Laboratory data

Nd2NiO4 (K2MgF4 type, I4/mmm, 14 atoms per cell) | measured | unit cell volume 178.7 Å³, or 12.76 Å³ per atom
LaAg (Pm-3m, Z = 1, 1.8 K, neutron diffraction) | measured | unit cell volume 54.53 Å³, or 27.26 Å³ per atom
GaFeO3 (orthorhombic Pc2_1n, Pna21, Z = 8, ceramic, 300 K, Pc2_1n setting, powder XRD) | measured | unit cell volume 416.9 Å³, or 10.42 Å³ per atom
NaNbGeO5 (P21/c, Z = 4, diffraction) | measured | unit cell volume 411.7 Å³, or 12.87 Å³ per atom
Ca2BN2F (Pnma, Z = 4, diffraction) | measured | unit cell volume 333.9 Å³, or 13.91 Å³ per atom
NdRu4Sb12 (Im-3, 34 atoms per cell, X-ray diffraction) | measured | unit cell volume 795.1 Å³, or 23.39 Å³ per atom
Bi2PbS4 (Pnma, Z = 4, diffraction) | measured | unit cell volume 705.3 Å³, or 25.19 Å³ per atom
Ba4GeAs4 (P-43n, 72 atoms per cell, diffraction) | measured | unit cell volume 2416 Å³, or 33.56 Å³ per atom
CoTe2 (CdI2 type, high-temperature, P-3m1, Z = 1) | measured | unit cell volume 67.42 Å³, or 22.47 Å³ per atom
Ta6Ni8Be15 (G phase, Mg6Cu16Si7 type, Fm-3m, 116 atoms per cell) | measured | unit cell volume 1218 Å³, or 10.50 Å³ per atom
H3C3I3N2 (Pmmn, Z = 2, 295 K, diffraction) | measured | unit cell volume 441.1 Å³, or 20.05 Å³ per atom
Ba4SrTa4O15 (alloy, P-3m1, 24 atoms per cell, powder XRD) | measured | unit cell volume 338.5 Å³, or 14.10 Å³ per atom